DFT results

monoclinic Ba2SiSe4 in P2_1/m by an estimate of Ce³⁺'s light (PBEsol ΔSCF and a learned potential's force constants) => estimated Stokes shift of Ce³⁺ 0.32 eV
rhombohedral Gd3O(CO3)3(OH) in R32 by an estimate of Ce³⁺'s light (PBEsol ΔSCF and a learned potential's force constants) (remark: in a strongly distorted host) => estimated Stokes shift of Ce³⁺ 0.31 eV, estimated width of each of Ce³⁺'s two emission bands at 300 K 235 meV